Computed values

| Crystal | Space group | Case | measured | Functional | Atomic volume [Å³ per atom] |
|---|---|---|---|---|---|
| Zn3SeTe2 | P3m1 | - | - | DFT (PBEsol) | 26.1 |
| YAg | Pm-3m | - | volume 23.52 Å³/atom (diffraction) | PET-OMAD-S (machine-learned potential) | 23.0 |
| cubic potassium tantalate | - | -2% biaxial strain in the (001) plane | unstrained KTaO3 (Pm-3m): volume 12.69 Å³/atom (298 K, diffraction) | PW91 | 12.6 |
| orthorhombic KCuZrS3 | Cmcm, orthorhombic | - | - | DFT (PBE) | 22.1 |
| hexagonal NaCu2 | P6/mmm, hexagonal | - | - | PET-OMat-S (machine-learned potential) | 18.3 |
| orthorhombic La2InPbSi2 | Imm2, orthorhombic | - | - | MACE-MPA-0 (machine-learned potential) | 27.3 |
| tetragonal KCdBi | P4/nmm, tetragonal | - | - | r²SCAN+rVV10 | 33.0 |
| orthorhombic RbSrCl3 | Pnma, orthorhombic | - | - | r²SCAN+rVV10 | 32.6 |
| cubic YTh3As4 | Pm-3m, cubic | - | - | r2SCAN meta-GGA | 26.6 |
| orthorhombic In4GaSb4P | Imm2, orthorhombic | - | - | DFT (PBEsol) | 31.3 |
| monoclinic Cu2MnHfS4 | Pm, monoclinic | - | - | r²SCAN+rVV10 | 18.0 |
| hexagonal MoCoP2 | P63/mmc, hexagonal | - | - | r2SCAN meta-GGA | 13.1 |
| TiAl | P-3m1 | - | - | PET-OMAD-S (machine-learned potential) | 16.4 |
| rhombohedral lead carbonate | R3m, rhombohedral | - | PbCO3 (Pnma): volume 13.54 Å³/atom (diffraction) | r²SCAN+rVV10 | 12.8 |
| cubic perovskite calcium hafnate | - | at 2 GPa | - | SevenNet-l3i5 (machine-learned potential) | 13.7 |
| w-aluminum nitride | - | -1.5% biaxial strain in the (0001) plane | unstrained AlN (P63mc): volume 10.43 Å³/atom (diffraction) | DFT (PBEsol) | 10.2 |
| wurtzite zinc selenide | P63mc, hexagonal | - | volume 22.39 Å³/atom (diffraction) | PBE+D3 | 22.9 |
| NiAs-type IrSn | - | +1.6% biaxial strain in the (0001) plane | unstrained IrSn (P63/mmc): volume 19.05 Å³/atom (diffraction) | DFT (PBE) | 20.2 |
| orthorhombic HgCdO2 | Cmcm, orthorhombic | - | HgCdO2 (C2/m): volume 15.04 Å³/atom (diffraction) | r2SCAN meta-GGA | 15.0 |
| rhombohedral NiFe2OsO6 | R3, rhombohedral | - | - | r2SCAN meta-GGA | 10.2 |
| orthorhombic Rb2PdSe2 | Immm, orthorhombic | - | - | r2SCAN meta-GGA | 29.6 |
| tetragonal Ag2ReI2Cl4 | I4/mmm, tetragonal | - | - | r²SCAN+rVV10 | 27.1 |
| chalcopyrite copper gallium telluride | I-42d, tetragonal | - | - | HSEsol | 26.7 |
| GeIr2Se2S | Pc | - | - | r²SCAN+rVV10 | 17.1 |